DFT results

Boltzmann equation in r2SCAN+U predicts that 2H-copper(I) chromite (remark: without scattering by spins) has a ratio of the largest to the smallest principal lattice thermal conductivity at 300 K in r2SCAN with a Hubbard U correction of 1.22, a lowest directional κ_L at 300 K (r²SCAN+U) of 64.87 W/m-K and an average lattice thermal conductivity at 300 K from the Boltzmann transport equation with r2SCAN+U of 69.65 W/m-K. Measurements on CuCrO2 (R-3m) find a thermal conductivity of 5.5 W/(m K) (polycrystal, 300 K).